First-principles data

r2SCAN run on orthorhombic calcium ruthenium trioxide (Pnma), absolute temperature 600 K finished: cubic anharmonic force as a percentage of the harmonic force at classical thermal displacements = 24, percent of heat-carrying phonon scattering due to four-phonon processes = 14, percentage of κ_lat carried by phonon coherences = 15
r2SCAN+rVV10 run on orthorhombic ordered GeSe0.5S0.5 (Pmc2_1), temperature: 300 finished: r2SCAN Boltzmann-transport lattice thermal conductivity κ_l along the best-conducting direction at 300 K = 8.91 W/(m·K), lattice contribution to the thermal conductivity at 300 K (directional average, single isotope per element, r2SCAN + BTE) = 4.77 W/(m·K), r2SCAN BTE 4ph share of heat-carrying phonon scattering at T = 300 K = 9.9 %, cutoff MFP giving half of the total lattice thermal conductivity at 300 K by the BTE with the r2SCAN meta-GGA = 27.9 nm, κ_ph,a (300 K, r2SCAN BTE) = 8.91 W/(m·K), b-axis κ_l at T = 300 K obtained by solving the BTE with the r²SCAN functional = 3.22 W/(m·K)
r2SCAN+rVV10 run on tetragonal Sr2Ca2BiSbO (I4mm), absolute temperature 300 K finished: cubic anharmonic force as a percentage of the harmonic force at classical thermal displacements = 16, percent of heat-carrying phonon scattering due to four-phonon processes = 12, percentage of κ_lat carried by phonon coherences = 3
r2SCAN run on monoclinic W3Al8 (C2/m) finished: E_form = -0.2 eV per atom
HSE06 run on rhombohedral Ni3Pd3Pt (R-3) finished: calculated bandgap energy = 0.0 eV
r2SCAN+rVV10 run on In2S5 (Cc), at 300 K finished: frequency ω at which the normalized cumulative κ_L of 100 nm grains reaches 50% = 46 cm⁻¹, frequency ω at which the normalized cumulative κ_L of 100 nm grains reaches 90% = 124 cm⁻¹
r2SCAN run on orthorhombic Ag6Au5Ga (Immm) finished: plasma energy = 7.44 eV, root-mean-square Fermi velocity = 11.7 ×10⁵ m/s, ρ_0 × λ = 10.7 ×10⁻¹⁶ Ω m², minimum plasma energy ħω_p = 6.81 eV, Drude plasma energy (maximum over directions) = 7.76 eV, resistivity × MFP along the best axis = 9.94 ×10⁻¹⁶ Ω m²
r2SCAN run on tetragonal MnPd12Sn3 (P4/mmm) finished: orbital-resolved DOS at E_F for Mn 3d (eV⁻¹ per Mn atom) = 0.20, orbital-resolved DOS at E_F for Pd 4d (eV⁻¹ per Pd atom) = 0.48, orbital-resolved DOS at E_F for Sn 5s (eV⁻¹ per Sn atom) = 0.086, orbital-resolved DOS at E_F for Sn 5p (eV⁻¹ per Sn atom) = 0.19
LDA+U run on tetragonal titanium nitride iodide (P4/nmm) finished: mean atomic volume = 18 A^3/atom; vs measured: TiNI (Pmmn): volume = 20.68 Å³/atom (diffraction)
r2SCAN shifted to the HSE06 gap + spin-orbit coupling run on K3Na2I5 (Immm) finished: threshold energy for direct absorption of 1 per micrometer = 4.54 eV, calculated blueshift of the absorption onset from the bandgap = 0.04 eV, threshold energy for direct absorption of 10 per micrometer = 5.67 eV, direct absorption coefficient at 589 nm = 0.00 per μm, maximum theoretical PV efficiency for a 0.5-micrometer-thick absorber (direct absorption only) = 0.0 %
r2SCAN run on orthorhombic Mg2Pd3Hg (Cmmm) finished: calculated E_gap with SO coupling = 0.00 eV
r2SCAN+rVV10 run on RaBrF (P4/nmm) finished: ΔE_hull = 0.0 meV/atom, crystal binding energy relative to isolated atoms = 4.75 eV per atom, theoretical density = 6.67 g/cc, formation energy per atom including spin-orbit coupling = -3.397 eV per atom
HSE06 run on monoclinic AuInSe4 (C2/m) (remark: doubtful: it relaxed to a cell whose proportions differ from the given one's by over 8%) finished: lowest Γ-point phonon frequency excluding acoustic modes (imaginary reported as negative) = 42.42 cm⁻¹
r2SCAN run on MgAlB14 (Imma) finished: electric field gradient V_zz at Mg = -0.93 ×10²¹ V/m², asymmetry parameter of the electric field gradient at Mg = 0.81, magnitude of C_Q(Mg) = 4.46 MHz, highest nuclear quadrupole resonance frequency of magnesium = 1.22 MHz, electric field gradient V_zz at Al = 3.27 ×10²¹ V/m², asymmetry parameter of the electric field gradient at Al = 0.92
r2SCAN run on Cr2RuC (R3m) finished: net spin moment = 0.0 μB/atom
r2SCAN run on tetragonal HfCr3Pt12 (P4/mmm) finished: DOS at the Fermi level = 1.16 per eV per atom